Calculated properties

When F6FeTl4 (P4/mnc) is calculated with r²SCAN+U, the energy above the ground-state hull is 57 meV/atom, the crystallographic density Dx is 7.45 g cm⁻³ and the formation enthalpy with spin-orbit coupling is -1.961 eV/atom.

When ordered Ba0.5Sr0.5Cu5 (Pmmm) is calculated with r2SCAN meta-GGA, the energy width ΔE of the hyperbolic window is 0.00 eV and the mean imaginary part of the interband dielectric function from 800 to 2500 nm is 37.

When a random substitutional alloy of Sc3InN0.75C0.25 (Pm-3m) is calculated with r2SCAN meta-GGA, the avg. NN spacing (Sc–N) is 2.23 Å and the avg. NN spacing (Sc–C) is 2.25 Å.

We ran r²SCAN+U on I6In2LiPu (R3) and found that its energy above the ground-state hull is 35 meV/atom and its crystallographic density Dx is 4.91 g cm⁻³.

When electron transport in strontium metasilicate (Pm-3m) is calculated with r²SCAN + SOC, the Seebeck coefficient α for a doping density of 1e+18/cm³ at 300 K is -354 μV K⁻¹, the Seebeck coefficient α for a doping density of 1e+19/cm³ at 300 K is -169 μV K⁻¹ and the Seebeck coefficient α for a doping density of 1e+20/cm³ at 300 K is -48 μV K⁻¹.

Measurements on FePt3 (disordered, Fm-3m) find a saturation moment per atom of 1 μB (disordered by plastic deformation, 24.9 at.% Fe). When FePt3 (I4/mmm) is calculated with r2SCAN meta-GGA, the magnetization is 0.85 T and the DOS spin polarization at EF is -25 %.

Experimentally, BaSiF6 (R-3m) has a formation enthalpy of -2952 kJ/mol, or -3.825 eV/atom (standard-value table reproduced from Lange's Handbook). We ran r2SCAN meta-GGA on BaSiF6 (R-3m) and found that its ΔHf is -3.8 eV/atom.

We ran HSE06 hybrid DFT on Mg at the Y position in CuOSeY (P4/nmm) and found that its (0/-) thermodynamic transition level above the valence band edge is 0.04 eV and its (0/-) thermodynamic transition level below the conduction band edge is 2.39 eV.

When AlAsGa2N2 (P3m1) (pressurized to 4 GPa) is calculated with GGA-PBEsol, the minimum optical phonon frequency ω_min at the Γ point (imaginary modes negative) is 34.54 cm-1.

When NiPdSrZn (R3m) is calculated with r2SCAN meta-GGA, the single-crystal elastic constant C11 is 137 GPa, the single-crystal elastic constant C12 is 48.6 GPa, the single-crystal elastic constant C13 is 24.5 GPa, the single-crystal elastic constant C33 is 93.3 GPa, the single-crystal elastic constant C44 is 14.4 GPa and the single-crystal elastic constant C14 is 2.2 GPa.

We ran r²SCAN + SOC on holes in PdGeO4 (C2/m) and found that its Seebeck coefficient α for a doping density of 1e+18/cm³ at 900 K is 824 μV K⁻¹, its Seebeck coefficient α for a doping density of 1e+19/cm³ at 900 K is 626 μV K⁻¹, its Seebeck coefficient α for a doping density of 1e+20/cm³ at 900 K is 428 μV K⁻¹ and its Seebeck coefficient α for a doping density of 1e+21/cm³ at 900 K is 235 μV K⁻¹.

When In2CuMnS4 (Fmm2) is calculated with HSE06 hybrid DFT, the maximum site-projected spin moment is 4.298 Bohr magnetons.